Calculated properties

formula  space group  system  experiment  method  remark  result
InGaB2N4  I-4  -  -  PET-OMAD-S (machine-learned potential)  -  stiffness matrix element C44 191.3 GPa; isotropic Poisson ratio (VRH) 0.256; polycrystalline P-wave velocity 8.431 km s⁻¹; shear sound speed (polycrystalline) 4.831 km s⁻¹; Debye temperature from elastic constants 770.6 K
cubic zirconium carbide  -  -  C44 = 159.3 GPa (cubic, single crystal, 298 K), Poisson's ratio = 0.196 (cubic, polycrystal, 293 K), longitudinal speed of sound = 8.24 km/s (298 K), Debye temperature = 690 K (NaCl type, from elastic constants)  PBEsol  -  stiffness matrix element C44 155.7 GPa; isotropic Poisson ratio (VRH) 0.209; polycrystalline P-wave velocity 8.312 km s⁻¹; shear sound speed (polycrystalline) 5.041 km s⁻¹; Debye temperature from elastic constants 710.0 K
In2PSb  R-3m  -  -  PET-OMat-S (machine-learned potential)  -  stiffness matrix element C44 22.89 GPa; isotropic Poisson ratio (VRH) 0.335; polycrystalline P-wave velocity 3.441 km s⁻¹; shear sound speed (polycrystalline) 1.716 km s⁻¹; Debye temperature from elastic constants 195.7 K
GeSiO4  P-421m  -  -  rigid-ion Morse (force field)  -  stiffness matrix element C44 151.3 GPa
rock-salt titanium carbide  Fm-3m  -  C44 = 175 GPa, Poisson's ratio = 0.199 (cubic, 293 K, polycrystal average from single-crystal data), longitudinal speed of sound = 10.03 km/s (298 K), transverse speed of sound = 6.1 km/s (ceramic, 96% dense, pulse-echo ultrasonic)  PBEsol  -  stiffness matrix element C44 175.0 GPa; free-carrier plasma energy averaged over all directions 3.610 eV; bulk resistivity × MFP, directional mean 23.39 10⁻¹⁶ Ω m²; isotropic Poisson ratio (VRH) 0.212; polycrystalline P-wave velocity 10.20 km s⁻¹; shear sound speed (polycrystalline) 6.164 km s⁻¹
CuInTe2  I-42d  -  Poisson's ratio = 0.313, longitudinal speed of sound = 3.52 km/s (at room temperature, by ultrasonic pulse-echo, on a polycrystal), transverse speed of sound = 1.85 km/s (at room temperature, by ultrasonic pulse-echo, on a polycrystal), Debye temperature = 195 K (calorimetric, specific heat)  PET-OMAD-S (machine-learned potential)  -  stiffness matrix element C44 25.79 GPa; isotropic Poisson ratio (VRH) 0.333; polycrystalline P-wave velocity 3.467 km s⁻¹; shear sound speed (polycrystalline) 1.734 km s⁻¹; Debye temperature from elastic constants 186.9 K
In2GaAsSb2  I-4m2  -  -  PET-OMat-S (machine-learned potential)  -  stiffness matrix element C44 29.44 GPa; isotropic Poisson ratio (VRH) 0.276; calculated Vickers hardness (empirical relation) 3.334 GPa; polycrystalline P-wave velocity 3.655 km s⁻¹; shear sound speed (polycrystalline) 2.033 km s⁻¹; Debye temperature from elastic constants 212.3 K
NaAs3  R-3m  -  -  PET-MAD-S 1.6 (machine-learned potential)  doubtful: the cell is unstable against strain in DFT  stiffness matrix element C44 1.22 GPa; isotropic Poisson ratio (VRH) 0.418; polycrystalline P-wave velocity 2.165 km s⁻¹; shear sound speed (polycrystalline) 0.814 km s⁻¹; Debye temperature from elastic constants 84.58 K
B2 RhAl  Pm-3m  -  -  LDA  -  stiffness matrix element C44 123.9 GPa; isotropic Poisson ratio (VRH) 0.302; polycrystalline P-wave velocity 6.591 km s⁻¹; shear sound speed (polycrystalline) 3.513 km s⁻¹; Debye temperature from elastic constants 499.0 K
In7PAs6  R3  -  -  PET-OMat-S (machine-learned potential)  -  stiffness matrix element C44 23.36 GPa; isotropic Poisson ratio (VRH) 0.270; calculated Vickers hardness (empirical relation) 4.031 GPa; polycrystalline P-wave velocity 4.030 km s⁻¹; shear sound speed (polycrystalline) 2.261 km s⁻¹; Debye temperature from elastic constants 243.4 K
MoW2  I4/mmm  -  -  PET-OMAD-S (machine-learned potential)  -  stiffness matrix element C44 108.5 GPa; isotropic Poisson ratio (VRH) 0.326; polycrystalline P-wave velocity 5.131 km s⁻¹; shear sound speed (polycrystalline) 2.606 km s⁻¹; Debye temperature from elastic constants 348.1 K
defect chalcopyrite cadmium indium selenide  I-4  -  -  PET-OMAD-S (machine-learned potential)  -  stiffness matrix element C44 23.18 GPa; highest Gamma-point phonon wavenumber of the calculated cell 213.8 cm-1; isotropic Poisson ratio (VRH) 0.262; polycrystalline P-wave velocity 3.002 km s⁻¹; shear sound speed (polycrystalline) 1.704 km s⁻¹; Debye temperature from elastic constants 185.3 K
Cd3SnTe4  P4/mmm  -  -  PET-OMAD-S (machine-learned potential)  -  stiffness matrix element C44 15.34 GPa; isotropic Poisson ratio (VRH) 0.303; polycrystalline P-wave velocity 3.305 km s⁻¹; shear sound speed (polycrystalline) 1.758 km s⁻¹; Debye temperature from elastic constants 193.0 K
MgTiSe3  R-3  -  -  PET-OMAD-S (machine-learned potential)  -  stiffness matrix element C44 27.39 GPa; isotropic Poisson ratio (VRH) 0.318; polycrystalline P-wave velocity 4.503 km s⁻¹; shear sound speed (polycrystalline) 2.325 km s⁻¹; Debye temperature from elastic constants 278.1 K
L21 TiCu2Al  -  P = 8 GPa  -  PBEsol  -  stiffness matrix element C44 126.8 GPa; isotropic Poisson ratio (VRH) 0.321; polycrystalline P-wave velocity 6.502 km s⁻¹; shear sound speed (polycrystalline) 3.338 km s⁻¹; Debye temperature from elastic constants 478.3 K
Ga3As2Sb  I-4m2  -  -  PET-OMAD-S (machine-learned potential)  -  stiffness matrix element C44 44.22 GPa; isotropic Poisson ratio (VRH) 0.253; calculated Vickers hardness (empirical relation) 5.097 GPa; polycrystalline P-wave velocity 4.340 km s⁻¹; shear sound speed (polycrystalline) 2.497 km s⁻¹; Debye temperature from elastic constants 283.9 K